First-principles data

Q: What does r2SCAN meta-GGA give for orthorhombic BiCaNa in Pnma?
A: The enthalpy of formation is -0.8 eV per atom.

Task: estimate the DFT (PBEsol) result for VZr2N3 in P-3m1 (remark: doubtful; without LO-TO splitting).
Answer: maximum zone-center phonon frequency (no LO-TO splitting) 564 cm^-1

Task: estimate the r²SCAN+rVV10 result for cubic Al2Pb3O5Cl2 in I213.
Answer: density ρ 6.52 g cm⁻³, signed distance to the hull of all other phases (positive above) 86 meV per atom and cohesive energy 4.95 eV per atom

Q: What does SevenNet-0 (machine-learned potential) give for body-centered cubic lithium?
A: The Voigt–Reuss–Hill shear modulus is 5.07 GPa, the Hill-averaged Young's modulus is 13.88 GPa, the stiffness matrix element C11 is 20.18 GPa, the stiffness matrix element C12 is 16.42 GPa, the stiffness matrix element C44 is 9.58 GPa and the Hill-averaged Poisson ratio is 0.369.
Experimentally, Li (Im-3m) has a shear modulus of 4.4 GPa (Voigt-Reuss-Hill average of measured elastic constants), a Young's modulus of 7.82 GPa (acoustic pulse-echo), a C11 of 13.42 GPa (bcc, single crystal, 298 K, adiabatic), a C12 of 11.2 GPa (298 K, EBSD-coupled nanoindentation), a C44 of 8.78 GPa (bcc, single crystal, 298 K) and a Poisson's ratio of 0.359 (bcc).

Task: estimate the r2SCAN meta-GGA result for trigonal HfTiCAs in P3m1.
Answer: density ρ 8.827 g cm⁻³, mean distance to the closest neighbouring atom 2.339 angstrom, unit-cell parameter a 3.308 angstrom, c-axis length 6.219 angstrom and ⟨d⟩ from the As site to its 6 NNs 2.710 angstrom

Q: What does DFT (PBE) give for hexagonal Pd2DySb in P63/mmc (remark: 4f levels left out)?
A: The computed energy gap is 0.0 eV.

Task: estimate the MACE-MPA-0 (machine-learned potential) result for hexagonal SnAuLi in P63/mmc.
Answer: enthalpy of formation -0.4 eV per atom

Q: What does DFT (PBEsol) give for rhombohedral AlBP2 in R3m?
A: The stiffness matrix element C13 is 52.91 GPa, the stiffness matrix element C33 is 282.9 GPa, the stiffness matrix element C44 is 60.54 GPa, the Hill-averaged Poisson ratio is 0.228, the Vickers hardness (empirical model) is 10.84 GPa and the longitudinal sound velocity vl (polycrystalline) is 8.827 km/s.

Q: What does DFT (PBEsol) give for cubic ordered Mg2Si0.75Ge0.25 in Pm-3m?
A: The transverse acoustic velocity vT in polycrystalline form is 4.363 km/s and the Debye temperature derived from elastic moduli is 517.8 K.

Task: estimate the r²SCAN+rVV10 result for monoclinic Na(HF)2F·H2O in C2/m.
Answer: computed energy gap 6.6 eV

Task: estimate the PBEsol+DMFT at 600 K with U = 6.8 eV, paramagnetic result for rock-salt manganese(II) oxide in Fm-3m (u: 6.8, double counting: following, kelvin: 600).
Answer: gap in the paramagnetic DMFT spectral function 3.0 eV, maximum persistent local moment μ_loc (one Cartesian component, paramagnetic DMFT) 4.8 μB and maximum instantaneous local moment along a single axis (DMFT) 4.86 μB
In the lab, MnO (Fm-3m) shows a band gap of 3.6 eV.

Q: What does r²SCAN, against HSE06's band edges give for As on Se's site in NaAlSe2 in I4/mcm?
A: The donor ionization energy ΔED from the conduction band edge is 2.24 eV, the dopant's acceptor transition level relative to the VBM is 1.21 eV and the depth of the defect's deepest level from the nearer band edge is 1.21 eV.

Task: estimate the r²SCAN+U result for rhombohedral He2MgNiF6 in R-3.
Answer: magnetization M 0.0 μB per atom

Q: What does DFT (PBEsol) give for tetragonal SnSi5 in I-4m2?
A: The atomic volume is 22 Å³/atom.

Task: estimate the DFT (PBE) result for a (110)-oriented surface of cubic LiPtSc2 in Fm-3m (4.7 Å film).
Answer: near-Fermi-level density of states (DOS, window half-width ≈ 0.2 eV) 1.341 states/eV per atom

Task: estimate the r2SCAN meta-GGA result for trigonal Mg3SbBi in P3m1 (+1.6% biaxial strain in the (0001) plane).
Answer: wavenumber of the lowest-lying optical phonon at the Brillouin zone centre (negative if imaginary) 64.52 cm^-1

Task: estimate the PET-OMAD-S (machine-learned potential) result for PbSb2O6-type SrSb2O6 in P-31m.
Answer: Voigt–Reuss–Hill shear modulus 44.80 GPa, Hill-averaged Young's modulus 115.8 GPa, stiffness matrix element C11 217.4 GPa, stiffness matrix element C12 103.1 GPa, stiffness matrix element C13 49.72 GPa and stiffness matrix element C33 94.44 GPa

Q: What does DFT-LDA give for trigonal CdPb2STe2 in P-3m1 (remark: without LO-TO splitting)?
A: The maximum zone-center phonon frequency (no LO-TO splitting) is 190 cm^-1.

Task: estimate the r2SCAN meta-GGA result for triclinic Na2GeRuO6 in P1.
Answer: density ρ 4.44 g cm⁻³, signed distance to the hull of all other phases (positive above) 51 meV per atom and cohesive energy 4.46 eV per atom

Q: What does r²SCAN+D4 give for tetragonal bismuth pentafluoride in P4bm?
A: The enthalpy of formation is -1.7 eV per atom.

Q: What does r²SCAN+U give for Sr4NiRuO8 in Cmmm?
A: The magnetization M is 0.3 μB per atom.

Q: What does DFT (PBE) give for C14 Laves phase Mg2Eu?
A: The rigidity modulus is 19 GPa and the Young's modulus E is 45 GPa.

Task: estimate the HSE06+D3 result for LiInS2 in P-4m2.
Answer: computed Eg^dir 3.09 eV, density ρ 3.59 g cm⁻³ and signed distance to the hull of all other phases (positive above) -39 meV per atom
Experiment gives LiInS2 (Pna21) a density of 3.44 g/cm³ (single crystal, annealed, rose-coloured). Experiment gives LiInS2 (orthorhombic wurtzite-type (beta-NaFeO2 type), Pna21) a band gap of 3.72 eV (single crystal, 80 K, optical absorption edge).

Task: estimate the DFT (PBEsol) result for triclinic K3LuSi2O8H2 in P-1.
Answer: density ρ 3.82 g cm⁻³